Calculated properties

YRh4Ga2Al(10-11) surface [R-3m, No. 166], top layer Ga, then Rh | r²SCAN | work function φ 3.6 eV
stronalsite (Na2SrAl4Si4O16) | r²SCAN | V/N 13 Å³ per atom; vs expt.: volume = 12.84 Å³/atom (diffraction)
Cd2Zn2STe3 [Pmm2, No. 25] | PET-OMAD-S (machine-learned potential) | wavenumber of the lowest-lying optical phonon at the Brillouin zone centre (negative if imaginary) 35.29 cm-1 | orientation-averaged phonon thermal conductivity at 300 K 4.312 W/m·K | κ_l,avg (300 K, no isotope scattering) 4.399 W/m·K
α-Ti [P63/mmc] | PBEsol+DMFT | largest screened d-shell local moment in the paramagnetic phase 0.143 μB | largest instantaneous d-electron local moment 1.677 μB | quasiparticle mass enhancement 1.204